First-principles data

When CrFe3Co8 (space group #8) is calculated with MEAM (force field), the Voigt–Reuss–Hill shear modulus is 70.49 GPa, the E_Hill is 189.9 GPa, the ω_max(Γ) of the simulation cell is 306.1 1/cm, the νH is 0.347, the isotropic aggregate VP is 5.967 km s⁻¹ and the transverse acoustic velocity vT in polycrystalline form is 2.888 km s⁻¹.

When Sr2ZnHfSe5 (space group #36) is calculated with r2SCAN+rVV10, the hole mass parallel to the c-axis is 0.59 m_0, the hole effective mass along [100] is 0.85 m_0 and the hole effective mass along b is 1.2 m_0.

We ran optB86b-vdW on cubic BaZrO3 (space group #221) and found that its cell volume per atom is 15 Å³/atom. Experiment gives BaZrO3 (Pm-3m) a volume of 14.73 Å³/atom (diffraction).

When NaAgRuCl6 (space group #163) is calculated with r2SCAN shifted to the HSE06 gap, the refractive index n (λ → ∞) is 2.29, the ε_inf is 5.24, the refractive index at 589 nm is 2.40, the long-wavelength birefringence is 0.109, the birefringence at a wavelength of 589 nm is 0.629 and the absorption threshold for vertical transitions at α = 1 μm⁻¹ is 1.46 eV.